Calculated properties

DFT-LDA run on MgPbBr4 (P2/m), sheet, 1 layer finished: effective mass of electrons = 0.36 m₀
r2SCAN+U run on KNi(CO3)2 (R-3) finished: J_s = 0.096 T, spin polarization of the density of states at the Fermi level = 100 %
DFT (PBEsol) run on WCrSi (tungsten chromium silicide) (I4/mmm) finished: bulk modulus K = 220 GPa
r2SCAN meta-GGA run on NiRh4Al5 intermetallic (P4/mmm) finished: volume-normalised absorption cross-section of a small spherical particle in water over 400–700 nm = 19 μm²/μm³, volume-normalised absorption cross-section of a small spherical particle in water over 700–1350 nm = 7.1 μm²/μm³
MACE-MPA-0 (machine-learned potential) run on MgHfPtZn intermetallic (F-43m), (001) plane strained biaxially by +1.5%, remaining dimensions unchanged (remark: without LO-TO splitting) finished: top zone-centre optical mode = 244 cm-1
SCAN run on PbCs2BrI3 (Immm), biaxially strained by +0.8% in the (001) plane finished: calculated electronic band gap = 2.12 eV
r2SCAN meta-GGA run on BaW4O12 (barium tungsten oxide) (Im-3m) finished: bulk modulus K = 242 GPa
HSE06 hybrid DFT run on PtAl5 (P-3m1) finished: lowest zone-center optical phonon frequency (negative if imaginary) = 74.97 cm-1
HSE06 + SOC run on CdHg2TeSe2 (Cmc21), negative charge carriers (e⁻) finished: S (300 K, doping 1e+18 cm⁻³) = -111 μV/K, S (300 K, doping 1e+19 cm⁻³) = -39 μV/K
r2SCAN shifted to the HSE06 gap + SOC run on RbSbS2O8 (R32) finished: refractive index n (λ → ∞) = 1.75, electronic dielectric constant = 3.07, index of refraction at 589 nm = 1.79, static electronic birefringence = 0.029, optical anisotropy Δn (589 nm) = 0.027, Abbe value = 29
r2SCAN meta-GGA run on ordered Hg0.25Zn0.75Te (Pmn21) finished: E_f = -0.47 eV atom⁻¹
r2SCAN meta-GGA run on Pt5AlGe (platinum aluminum germanide) (P4/mmm) finished: first-neighbor distance r(Pt–Ge) = 2.53 Å, first-neighbor distance r(Pt–Al) = 2.76 Å, distance between nearest platinum atoms = 2.76 Å
r2SCAN meta-GGA run on rhombohedral Fe17Pr2 finished: PDOS(E_F) of praseodymium 5d orbitals per eV per atom of Pr = 0.53, PDOS(E_F) of iron 3d orbitals per eV per atom of Fe = 0.54
HSE06 + SOC run on SrBiGaO5 (strontium bismuth gallium oxide) (C2/c), negative charge carriers (e⁻) finished: S (300 K, doping 1e+18 cm⁻³) = -368 μV/K, S (300 K, doping 1e+19 cm⁻³) = -181 μV/K, S (300 K, doping 1e+20 cm⁻³) = -54 μV/K
r2SCAN meta-GGA run on Sr5Mo2N7 (P-1), (111) surface, ending in Sr over Sr and N (remark: The ionisation energy lies outside the usual range, so it may be wrong) finished: energy of the lowest unoccupied surface state below the CBM = 0.72 eV, average surface stress (f_xx + f_yy)/2 (positive in tension) = 0.4 N/m
r2SCAN meta-GGA run on Gd2PtAl6Si4 (gadolinium platinum aluminum silicide) (R-3m) finished: volume = 19.6 Å³ per atom; vs measured: volume 19.64 Å³/atom (293 K, diffraction)